With r2SCAN+rVV10, we obtain for the CaF2(110)/Bi2Te2Se(0001) interface, coincidence cell 2 a work of separation (WoS) of 0.261 J/m2, a minimum distance across the interface d_min of 3.27 Å and an interface dipole potential of 0.118 eV.

Calculations on ScPt3B (P4/nmm, No. 129) with r2SCAN meta-GGA yield a density of 14.19 g/cc, a cohesive energy of 6.30 eV per atom and an electronic DOS g(E_F) of 0.244 per eV per atom.

Calculations on Ru2Ga3 (I4/mmm, No. 139) with optB88-vdW yield a D(E) averaged from about 0.2 eV below to about 0.2 eV above E_F of 0.436 states/eV per atom.

Calculations on Cd2MgS2Te (P3m1) with r2SCAN meta-GGA yield a lowest optical phonon frequency at Γ (imaginary shown as negative) of 32.83 cm^-1, a direction-averaged lattice contribution to the thermal conductivity at 300 K of 6.050 W/(m·K), a κ_lat ⊥ c at 300 K of 6.987 W/(m·K), a phonon thermal conductivity along the c-axis at 300 K of 4.176 W/(m·K) and an orientation-averaged phonon thermal conductivity at 300 K for isotopically pure material of 6.236 W/(m·K).

With r2SCAN meta-GGA, we obtain for Sc6NS2 (P21/c, No. 14) an optical absorption per unit volume of a small spherical particle in water between 400 and 700 nm of 23 μm²/μm³ and an optical absorption per unit volume of a small spherical particle in water between 700 and 1350 nm of 7.5 μm²/μm³.

Calculations on MnAu8Zn2 (C2/m) with r2SCAN meta-GGA yield a μ_0M_s of 0.29 T and a spin polarization at E_F of 4 %.

Calculations on a native arsenic interstitial in zircon-type yttrium arsenate (I41/amd, No. 141) with HSE06 hybrid DFT yield an E(+3/+5) - E_VBM of 1.02 eV, an E_CBM - E(+3/+5) of 5.09 eV, an E(+1/+2) - E_VBM of 2.66 eV, an E_CBM - E(+1/+2) of 3.45 eV, an E(0/+1) - E_VBM of 3.93 eV and an E_CBM - E(0/+1) of 2.18 eV.

With r2SCAN0, we obtain for Zr3TiS8 (R-3m, No. 166) (2 GPa) a calculated electronic band gap of 1.95 eV.

In the lab, K7CaGd2B15O30 (R32) shows a volume of 13.95 Å³/atom (296 K, diffraction). Calculations on K7CaGd2B15O30 (R32) with r2SCAN meta-GGA yield an average volume per atom of 14.1 Å³ per atom.

In experiments on Ba2BiInSe5 (Cmc21), the optical gap is 1.4 eV (powder, 298 K, diffuse reflectance). Calculations on Ba2BiInSe5 (Cmc21, No. 36) with HSE06 hybrid DFT yield a calculated electronic band gap of 1.78 eV.

Measurements on LiHoP4O12 (C2/c) find a volume of 12.31 Å³/atom (293 K, diffraction). With r2SCAN meta-GGA, we obtain for lithium holmium tetraphosphate (C2/c, No. 15) an average volume per atom of 12.2 Å³ per atom.

With r2SCAN meta-GGA, we obtain for MgAl2SiN4 (I-42m, No. 121) (300 K) a κ_L ∥ a (within one 100 nm grain) of 51 W/(m·K), a single-grain lattice thermal conductivity κ_l (b axis, 100 nm grain) of 51 W/(m·K) and a single-grain lattice thermal conductivity κ_l (c axis, 100 nm grain) of 48 W/(m·K).

Calculations on CuMg2GaS4 (I-42m, No. 121) with r2SCAN meta-GGA yield a shear modulus of 27 GPa and a modulus of elasticity of 71 GPa.

With a hydrogen-like model (on r2SCAN+rVV10's band mass), we obtain for a lanthanum-on-barium substitution in BaHfTe3 (Pnma, No. 62) (remark: a hydrogen-like estimate) a donor level below the CBM of 0.00 eV and an ionisation energy of the defect's deepest level with respect to the closer band edge of 0.00 eV.

With DFT (PBEsol), we obtain for MgAg2GeSe4 (I-42m) an average volume per atom of 25.3 Å³ per atom.

Calculations on TiGeO4 (Cmmm) with r2SCAN meta-GGA (remark: without LO-TO splitting) yield a highest Γ-point phonon frequency of 826 cm^-1.

With HSE06+SOC, we obtain for Ba4Bi2O (I4mm, No. 107) a σ/τ (undoped, 300 K) of 8.3e-05 ×10¹⁸ per Ω m s, a σ/τ (undoped, 600 K) of 0.024 ×10¹⁸ per Ω m s and a σ/τ (undoped, 900 K) of 0.20 ×10¹⁸ per Ω m s.

Calculations on LaNiSnSi (Cmcm) (+5.4% shear strain between [100] and [010]) with r2SCAN meta-GGA yield a nearest-neighbor distance averaged over all atoms of 2.593 Å, a shortest Si nearest-neighbour distance of 2.360 Å and a distance from Si to its farthest first-shell neighbor of 2.389 Å.

Calculations on Ag migration by the interstitial mechanism in GaN (wurtzite, charge +1) with RPA+ on HSE06's orbitals (remark: this method missed its lab check) yield a (0 0 1) in-plane migration barrier of 0.26 eV.

Calculations on a titanium-on-zirconium substitution in HZO (Cmmm, No. 65) with r2SCAN with HSE06 band edges yield a number of unpaired spins in charge state +2 of 0.00, a number of unpaired spins in charge state +1 of 1, a number of unpaired spins in charge state 0 of 0.00, a number of unpaired spins in charge state -1 of 1 and a number of unpaired spins in charge state -2 of 2.

With r2SCAN+rVV10, we obtain for La6As3P2Te (C2/m, No. 12) a single-crystal elastic constant C46 of -9.5 GPa.

When HgO (Imm2) is measured, the volume is 16.13 Å³/atom (diffraction). With r2SCAN+rVV10, we obtain for cinnabar-type mercury(II) oxide an average volume per atom of 16.0 Å³ per atom.

With r2SCAN meta-GGA, we obtain for alpha-sodium monouranate a wavenumber of the most intense infrared band of 383 cm^-1, an intensity of the strongest IR band of 1432 km/mol, a total infrared absorption intensity of 4390 km/mol and a largest ω_LO among the polar modes of 795 cm^-1.

Calculations on BSeF (Amm2, No. 38) with PET-MAD-S 1.6+D3(BJ) (machine-learned potential) yield a lowest optical phonon frequency at Γ (imaginary shown as negative) of 66.36 cm^-1.

Calculations on Pt2Pd3 (I4/mmm, No. 139) (under biaxial strain of +1.5% in the (110) plane) with DFT (PBEsol) yield a lowest optical phonon frequency at Γ (imaginary shown as negative) of 58.39 cm^-1.

Calculations on Zr2Si2TeSe (P4mm, No. 99) with HSE06 hybrid DFT yield a D(E) averaged from about 0.2 eV below to about 0.2 eV above E_F of 0.103 states/eV per atom, a shear modulus (VRH average) of 55.92 GPa, an E_VRH of 129.8 GPa, an elastic stiffness constant C11 of 216.3 GPa, an elastic stiffness constant C12 of 52.15 GPa and an elastic stiffness constant C13 of 39.61 GPa.

With r2SCAN meta-GGA, we obtain for Hf4AlC2N (P63/mmc) a Hf–C nearest-neighbor distance of 2.26 Å, a Hf–N nearest-neighbor distance of 2.31 Å and a Hf–Al nearest-neighbor distance of 2.98 Å.

Calculations on a magnesium-on-lutetium substitution in pyrochlore lutetium stannate with r2SCAN with HSE06 band edges yield an E(-1/0) - E_VBM of 0.80 eV and an E_CBM - E(-1/0) of 3.62 eV.

Calculations on Pd8Si2P (C2/m) with r2SCAN meta-GGA yield a CIELAB lightness L* of 78, a redness (a*) of -2, a colour coordinate b* of 4 and a C* (CIELAB color) of 4.

In the lab, CrO3 (Ama2) shows a density of 2.8 g/cm³. With r2SCAN+rVV10, we obtain for chromium(VI) oxide (Ama2, No. 40) a shear modulus of 10.1 GPa, a modulus of elasticity of 26.3 GPa, a Poisson's ratio (μ) of 0.31, a density of 3.02 g/cc, a B of 19.5 GPa and a universal elastic anisotropy index of 5.3.

With r2SCAN+rVV10, we obtain for WMo3Se2S6 (P-6m2, No. 187) an avg. Bader charge (W) of 1.47 e, an avg. Bader charge (Mo) of 1.22 e, an avg. Bader charge (Se) of -0.50 e and an avg. Bader charge (S) of -0.69 e.

With r2SCAN meta-GGA, we obtain for Y4GaSn3 (Pmm2, No. 25) a reflectance at a wavelength of 450 nm of 45 %, a reflectance at a wavelength of 550 nm of 44 %, a reflectance at a wavelength of 633 nm of 41 % and a reflectance at a wavelength of 650 nm of 41 %.